Task: estimate the r2SCAN result for IrGa (C2/m).
Answer: energy above the convex hull 0.0 meV/atom, cohesive energy (E_coh) 5.42 eV atom⁻¹, N(E_F) 0.22 per eV per atom, Sommerfeld parameter γ from the bare DOS at E_F 1.04 mJ/(mol K²), mass density 15.55 g cm⁻³ and formation energy with SOC -0.412 eV atom⁻¹
Experimentally, IrGa (Pm-3m) has a formation enthalpy of -86.6 kJ/mol (298 K, direct synthesis calorimetry).

Q: What does PBEsol+DMFT give for Zr3Co2Cu (P4/mmm)?
A: The Sommerfeld parameter γ is 16.854 mJ/(mol K²).

Q: What does r2SCAN give for Sc5Cu2Al4 (Pbam)?
A: The energy above the convex hull is 0.0 meV/atom, the cohesive energy (E_coh) is 4.31 eV atom⁻¹, the N(E_F) is 0.58 per eV per atom, the Sommerfeld parameter γ from the bare DOS at E_F is 15.1 mJ/(mol K²) and the mass density is 3.82 g cm⁻³.

Q: What does PBEsol+DMFT give for Nb2Ag (C2/m)?
A: The Sommerfeld parameter γ is 5.268 mJ/(mol K²).

Q: What does r2SCAN+U give for CoTi2O2(PO4)2 (P21/c)?
A: The vibrational entropy S_vib at T = 50 K is 10 J/(mol K), the vibrational entropy S_vib at T = 100 K is 48 J/(mol K), the vibrational entropy S_vib at T = 200 K is 144 J/(mol K), the vibrational entropy S_vib at T = 298 K is 231 J/(mol K), the vibrational entropy S_vib at T = 600 K is 435 J/(mol K) and the vibrational entropy S_vib at T = 1000 K is 609 J/(mol K).

Task: estimate the r2SCAN result for LaSc2Ag (P4mm).
Answer: energy above the convex hull 58 meV/atom, cohesive energy (E_coh) 3.80 eV atom⁻¹, N(E_F) 0.72 per eV per atom, Sommerfeld parameter γ from the bare DOS at E_F 6.84 mJ/(mol K²) and mass density 5.40 g cm⁻³

Q: What does PBEsol+DMFT give for the (110) facet of VMnCoSi (F-43m) (thickness t = 4.0 Å)?
A: The Sommerfeld parameter γ is 18.312 mJ/(mol K²).

Q: What does r2SCAN give for FeCu5Au6 (Immm)?
A: The energy above the convex hull is 35 meV/atom, the cohesive energy (E_coh) is 3.74 eV atom⁻¹, the N(E_F) is 0.32 per eV per atom, the Sommerfeld parameter γ from the bare DOS at E_F is 9.1 mJ/(mol K²), the mass density is 14.69 g cm⁻³ and the formation energy with SOC is -0.027 eV atom⁻¹.